Simulation summary

With optB86b-vdW, we obtain for AgRbBi2S4 [C2] a m_e* of 0.40 m₀.
With r²SCAN, we obtain for Zr3Au2Ga4 [C2/m] a Ga 4p orbital occupancy per atom of 2.4 and a band center ε_4p − E_F of occupied Ga states of -3.35 eV.
Calculations on tetragonal BaZrN2 (001) covered by orthorhombic Sb2Se3 (101) with r2SCAN+rVV10 with HSE06 band edges yield a valence band offset ΔE_v (positive if lower in BaZrN2) of -0.765 eV and a conduction band offset ΔE_c (positive if lower in BaZrN2) of -1.41 eV.
With r²SCAN, we obtain for LaPdIn5 [P4/mmm] an electric field gradient V_zz at La of 0.45 ×10²¹ V/m², an electric field gradient asymmetry η at the lanthanum nucleus of 0.00, an absolute value of the nuclear quadrupole coupling constant of lanthanum of 2.23 MHz, a highest ν_NQR(La) of 0.478 MHz, an electric field gradient V_zz at Pd of -1.27 ×10²¹ V/m² and an electric field gradient asymmetry η at the palladium nucleus of 0.00.
With r²SCAN, we obtain for Ti2Ta4In3C3 [C2/c] a density of states at the Fermi energy including spin-orbit interaction of 0.28 per eV per atom.
Calculations on HfCrSi [Pnma] with LDA yield a density of 9.96 g/cm³, an energy relative to competing phases of 34 meV/atom and a density of states at the Fermi level of 0.58 per eV per atom.
Calculations on LiPd2Pt [Cmmm] with r²SCAN yield a V/N of 14.3 A^3/atom.
Calculations on RbLiFe2Cl6 [P1] with r2SCAN+U+rVV10 yield a valence-band effective DOS at 300 K of 5.4e+20 cm^-3, a spacing between the uppermost valence band and the next one of like spin of 0.73 eV and a depth of the opposite-spin valence-band top below the VBM of 0.03 eV.
With LDA, we obtain for FeIr3 [P63/mmc] a spin-spiral wavenumber q (generalised Bloch theorem) of 444 ° per nm.
Calculations on sodium bromate (NaBrO3) [P213] with r²SCAN yield a phonon free energy at 50 K of 60 meV/atom, a phonon free energy at 100 K of 57 meV/atom, a phonon free energy at 200 K of 43 meV/atom, a phonon free energy at 298 K of 21 meV/atom, a phonon free energy at 600 K of -84 meV/atom and a phonon free energy at 1000 K of -279 meV/atom.
Calculations on AcCrO4Cl [C2/m] with r²SCAN yield a conduction-band effective mass normal to the (001) plane of 3.7 m₀, an effective electron mass in the a direction of 6.2 m₀ and an effective electron mass in the b direction of 10 m₀.
With r2SCAN shifted to the HSE06 gap + spin-orbit coupling, we obtain for RaPbBr4 [P4/mmm] a photon energy hν at the 1 per micron onset of direct absorption of 3.17 eV, a calculated offset of the absorption onset above the band gap of 0.13 eV, a photon energy hν at the 10 per micron onset of direct absorption of 3.83 eV, an optical absorption coefficient for vertical transitions at a wavelength of 589 nm of 0.00 per μm and an ideal solar cell efficiency for a 0.5 μm thick absorber with direct absorption only of 3.0 %.
With r2SCAN+U+rVV10, we obtain for V6O5F19 [P1] an elastic stiffness constant C11 of 91.0 GPa, an elastic stiffness constant C12 of 29.5 GPa, an elastic stiffness constant C13 of 15.2 GPa, an elastic stiffness constant C22 of 80.3 GPa, an elastic stiffness constant C23 of 14.0 GPa and an elastic stiffness constant C33 of 30.5 GPa.
Calculations on ZrMoSi4C6 [Pmm2] with mTASK yield an electronic density of states near the Fermi level (within about 0.4 eV) of 0.155 states/eV per atom.
Calculations on the Sb self-interstitial (Sb_i) in SbO(AsO4) [P212121] with r2SCAN with HSE06 band edges (remark: further charges may be stable) yield a (+/3+) charge transition level above the VBM of 2.43 eV and a (+/3+) charge transition level below the CBM of 1.54 eV.
Calculations on MoRh8 [I4/mmm] with r²SCAN yield a ΔH_f of -0.14 eV/atom.
With a photodiode's simulation (drift-diffusion, with HSE06's gap and carriers and r2SCAN+rVV10's spectrum), we obtain for PdTeBr2 [P-1] an efficiency-bandwidth product of 0.00 GHz.
Calculations on a substitutional F impurity at the O site (F_O) in C2H10As2N2O4 [C2/c] (site 8f at 0.16 0.5 0.52) with r2SCAN+rVV10 with HSE06 band edges yield a zero-phonon energy for hole capture at a centre of charge 0 of 2.39 eV, a lattice relaxation energy for hole capture by the 0 charge state of 1.85 eV, a mean phonon energy ħω for hole capture at q = 0 of 53 meV, a Huang–Rhys factor (lower bound) for hole capture in the 0 charge state of 34.9 and a classical NMP hole-capture barrier (initial charge state 0) of 0.04 eV.
With r²SCAN, we obtain for SrIrZnGa [R3m] an absolute value of the nuclear quadrupole coupling constant of zinc of 29.2 MHz, a highest ν_NQR(Zn) of 8.77 MHz, an electric field gradient V_zz at Ga of 14.7 ×10²¹ V/m², an electric field gradient asymmetry η at the gallium nucleus of 0.00, an absolute value of the nuclear quadrupole coupling constant of gallium of 60.7 MHz and a highest ν_NQR(Ga) of 30.3 MHz.
With r2SCAN+rVV10 with HSE06 band edges, we obtain for hexagonal BeO (10-10) covered by tetragonal BiOI (001) a valence band offset ΔE_v (positive if lower in BeO) of 1.47 eV.
Calculations on BiSbIn2O6 [Pmn21] (+1% uniaxial strain along [001]) with PBEsol yield a minimum optical phonon frequency ω_min at the Γ point (imaginary modes negative) of 63.78 1/cm, a ⟨ε_∞⟩ of 6.375 and a direction-averaged n(0) of 2.525.
With r²SCAN, we obtain for LaMg6In4 [P-6m2] an absorptive part of the interband relative permittivity at 3 eV of 13 and an absorptive part of the interband relative permittivity at 5 eV of 2.7.
Calculations on sodium tetraiodoindate (NaInI4) [I-4] with PBEsol (remark: doubtful: it relaxed to a cell whose proportions differ from the given one's by over 8%) yield a minimum optical phonon frequency ω_min at the Γ point (imaginary modes negative) of 20.45 1/cm, a ⟨ε_∞⟩ of 3.554 and a direction-averaged n(0) of 1.885.
Calculations on C17H16O2 [P-1] with r2SCAN+rVV10 yield an E_hull of 162 meV/atom, an energy of cohesion of 5.11 eV/atom and a density of 1.35 g/cm³.
When WSe2 (P63/mmc) is measured, the smallest direct gap is 1.69 eV (0 K, reflectance of the A exciton). Calculations on 3R-tungsten diselenide with RS-DDH yield a calculated smallest valence-to-conduction band gap at the same k-point of 2.005 eV.
Calculations on FeRh3Al4 [P4/mmm] with r²SCAN yield a ΔH_f of -0.92 eV/atom.
With r2SCAN+U, we obtain for Ba3HgMn4(SO4)8 [P1] a ΔH_f of -2.01 eV/atom.
With HSE06, we obtain for a substitutional Li impurity at the Mg site (Li_Mg) in Mg2TaN3 [C2/m] (site 2d at 0 0.5 0.5) a (-/0) charge transition level above the VBM of 0.00 eV and a (-/0) charge transition level below the CBM of 2.13 eV.
With HSE06, we obtain for the RuCo2Cu(100) surface [I-4m2] (5.3 Å film) an electronic density of states near the Fermi level (within about 0.2 eV) of 0.276 states/eV per atom, a spin polarisation in the vicinity of the Fermi level of -0.20 % and a maximum local spin moment of 2.319 μ_B.
With PBEsol, we obtain for Rb2TaNbO6 [Amm2] (remark: without LO-TO splitting) a highest phonon wavenumber at q = 0 (without LO–TO splitting) of 773 1/cm.
Calculations on ZrZnSi [Pnma] with r²SCAN yield a ΔH_f of -0.62 eV/atom.
Calculations on BaAg2GeSe3S [Cm] (+0.75% biaxial strain in the (010) plane) with PBEsol yield a V/N of 25.3 A^3/atom.